Calculated properties

r2SCAN meta-GGA run on hexagonal InTaS2 [P63/mmc] finished: hyperbolic window width ΔE = 0.34 eV, chroma C* = 10, L* colour parameter = 65, CIE a* = 7, b* color value (+ yellow, − blue) = 8, minimum plasma frequency over polarization directions = 2.88 eV
DFT (PBEsol) run on AlB2-type niobium diboride, ε_[0001] = +0.5%, uniaxial finished: lowest zone-centre optic mode frequency (negative when imaginary) = 432.7 cm-1, ab-plane electron-phonon resistivity at 300 K = 8.682 μΩ-cm, c-axis ρe-ph at 300 K = 8.707 μΩ-cm, e-ph coupling constant = 0.693, average distance an electron travels between collisions at 300 K = 7.462 nm [experimental value: unstrained NbB2 (P6/mmm): resistivity = 12 μΩ cm (298 K, probably sintered sample), electron–phonon coupling constant = 0.36 (polycrystal, by McMillan's formula, McMillan formula from calorimetric Tc and Debye temperature); unstrained NbB2 (hexagonal, P6/mmm): resistivity = 32 μΩ cm]
DFT (PBEsol) run on hexagonal lanthanum oxysulphide, at a pressure of 2 GPa finished: theoretical minimum direct band gap = 3.240 eV
DFT (PBEsol) run on ZnTe [F-43m], +3% uniaxial strain along [111] (remark: doubtful) finished: mean lateral strain ε_lat = -0.553 %
DFT (PBEsol) run on Sn3PbS2Se2, atomically thin sheet finished: theoretical minimum direct band gap = 1.099 eV
r2SCAN meta-GGA run on orthorhombic HfMoAs [Pnma] finished: net magnetic moment μ = 0.00 Bohr magnetons per atom
evGW0 run on orthorhombic BaY2MgO5 [Immm] finished: theoretical VBM–CBM gap = 5.32 eV
r2SCAN meta-GGA run on CoFeF6 [R-3] finished: E_form = -2.37 eV atom⁻¹
HSE06 hybrid DFT run on monoclinic K2YScSe4 [P2/m] finished: theoretical VBM–CBM gap = 2.47 eV
r2SCAN meta-GGA run on Heusler Au2MnIn finished: calculated density = 13.00 g/cm³, energy relative to competing phases = 67 meV per atom, E_coh = 3.37 eV atom⁻¹, Fermi-level density of states = 0.36 per eV per atom
r2SCAN meta-GGA run on BaTaNbO6 [P4mm] finished: calculated density = 6.51 g/cm³, energy relative to competing phases = 55 meV per atom, E_coh = 6.87 eV atom⁻¹
rev-vdW-DF2 run on graphite (C) [P63/mmc], +1% biaxial strain in the (0001) plane finished: strain perpendicular to the (0001) plane = 0.199 %
DFT (PBEsol) run on tetragonal InBN2 [P-4m2] (remark: doubtful) finished: mean electronic dielectric constant ε∞ = 8.510, lattice thermal conductivity (κxx + κyy + κzz)/3 at 300 K = 39.09 W/(m K), κ_lat ⊥ c at 300 K = 42.60 W/(m K), lattice thermal conductivity parallel to c (300 K) = 32.06 W/(m K), average lattice thermal conductivity of the isotopically pure crystal at 300 K = 39.45 W/(m K), long-wavelength refractive index n∞ averaged over polarisation directions = 2.917
r2SCAN meta-GGA run on tetragonal LaYFe4B4 [P4/mmm] finished: net magnetic moment μ = 0.00 Bohr magnetons per atom
r2SCAN meta-GGA run on orthorhombic NaCdVO4 [Cmcm] finished: net magnetic moment μ = 0.00 Bohr magnetons per atom
HSE06+D3 run on NbRuSb [F-43m] finished: net magnetic moment μ = 0.00 Bohr magnetons per atom
PBE+D3(BJ) run on orthorhombic NbW2MoSe8 [Imm2] finished: lattice constant a = 3.317 Å, lattice parameter b = 25.25 Å, c = 5.746 Å
DFT (PBEsol) run on rock-salt BaTe [Fm-3m] finished: lattice constant a = 6.943 Å, calculated density = 5.258 g/cm³, ⟨dNN⟩ = 3.471 Å [experimental value: a = 6.99 Å (rock-salt, 298 K), density = 5.13 g/cm³ (298 K)]
r2SCAN meta-GGA run on tetragonal La2ON [I41/amd], (100) surface plane finished: work function φ = 2.01 eV
DFT (PBEsol) run on LaRuGa [P4/nmm] finished: bulk resistivity at room temperature = 52.8 μΩ-cm
r2SCAN meta-GGA run on tetragonal Ru3Al2 [I4/mmm] finished: average volume per atom = 13.3 Å^3/atom
PBE0@PBE run on fluorite cadmium(II) fluoride, at a pressure of 9 GPa finished: theoretical VBM–CBM gap = 6.16 eV [experimental value: CdF2 (Fm-3m) at ambient pressure: band gap = 8.0 eV (approximate)]
PBEsol+DMFT at 600 K run on monoclinic MnAsO4·H2O [C2/c] finished: magnetic-ion character at the poorer band edge in DMFT, set to 0 if gapless or if a wide band determines the gap = 66 %, DMFT average long-lived local moment per Mn atom = 3.9 Bohr magnetons
r2SCAN meta-GGA run on orthorhombic Cs2CuAuS4 [Amm2] finished: E_form = -0.70 eV atom⁻¹
HSEsol run on Rb2WO4 [C2/m] finished: theoretical Eg^dir = 6.29 eV, theoretical Eg (with SOC) = 6.14 eV, calculated density = 4.97 g/cm³, energy relative to competing phases = -106 meV per atom
PBE+D3(BJ) run on trigonal H2CdO2 [P-3m1], under biaxial strain of -2.4% in the (0001) plane finished: lattice constant a = 3.471 Å, c = 4.686 Å, calculated density = 4.972 g/cm³, ⟨dNN⟩ = 1.248 Å, strain perpendicular to the (0001) plane = 2.041 % [experimental value: unstrained H2CdO2 (C6, P-3m1): a = 3.495, c = 4.711 Å; unstrained H2CdO2 (P-3m1): density = 4.79 g/cm³ (given as specific gravity)]
r²SCAN+rVV10 run on tetragonal Rb3TlCl4 [P4/mmm] finished: net magnetic moment μ = 0.00 Bohr magnetons per atom
r²SCAN+rVV10 run on triclinic CsZrIBr6 [P-1] finished: net magnetic moment μ = 0.00 Bohr magnetons per atom
PBEsol+D3 run on rhombohedral SbGaSe2Te [R3m] finished: DOS at the Fermi level = 0.149 states/eV per atom
DD-r²SCANH with spin-orbit coupling run on hexagonal Sr4OBr6 [P63mc] finished: theoretical VBM–CBM gap = 7.09 eV
r2SCAN meta-GGA run on cubic YPt2 [Fd-3m] finished: calculated density = 14.23 g/cm³, E_coh = 6.33 eV atom⁻¹, Fermi-level density of states = 0.45 per eV per atom
PBE+D3(BJ) run on trigonal InGa7Se7S [P3m1], [1-100], [0001] shear strain component = +0.75% finished: hole effective mass (harmonic mean over directions) = 0.236 m_e, energy relative to the unstrained structure = 0.037 meV per atom, shear stress τ = 0.073 GPa